DFT results

* Ga2Ca3Ge4 (#12): r2SCAN real relative permittivity (n² − k²) at 633 nm 14, imaginary permittivity ε″ at 633 nm 23
* OsC4O4Cl2 (P42/mnm): r2SCAN+rVV10 VB1–VB2 splitting 0.00 eV
* Ti3NS3 (#11): r2SCAN N(E_F) 0.45 per eV per atom
* CuAgBr6 (#148): r2SCAN (remark: without LO-TO splitting) highest phonon wavenumber at q = 0 (without LO–TO splitting) 195 cm-1
* cotunnite-type PbBr2 (#62): r2SCAN unit-cell edge length a 8.140 Å, lattice parameter b 4.741 Å, c 9.793 Å, mass per unit volume 6.449 g cm⁻³, average nearest-neighbor distance ⟨d_NN⟩ 2.975 Å, shortest Pb–X distance (X in the first shell) 2.942 Å; vs experiment: a = 8.068, b = 4.767, c = 9.466 Å (on the paper's own axes), density = 6.66 g/cm³ (298 K)
* chalcopyrite LiGaTe2 (I-42d), (110) surface, atoms: as cut: r2SCAN+rVV10 surface semi-local DFT ionization potential (IP) 5.27 eV, surface χ (semilocal DFT) 3.32 eV
* Al3SbBr6 (P21), Be on Al's site: r2SCAN+rVV10, against HSE06's band edges acceptor energy level E_A measured from the top of the valence band 1.46 eV, energy separation between the deepest defect level and the nearest band edge 1.46 eV, acceptor-related emission peak energy 2.06 eV, classical capture barrier height in the configuration coordinate diagram 1.50 eV
* AlB2-type MnB2: r2SCAN phonon cutoff frequency 904 cm-1, ⟨ω_ph⟩ 492 cm-1, θ_D (from mean phonon frequency) 945 K, width of the largest phonon bandgap 115 cm-1, zero-point vibrational energy (ZPVE) 91.6 meV atom⁻¹, isochoric specific heat capacity (298 K) 0.623 J/(g K); vs experiment: Debye temperature = 630 K (calorimetric, low temperature, acoustic modes only convention, low-temperature heat capacity)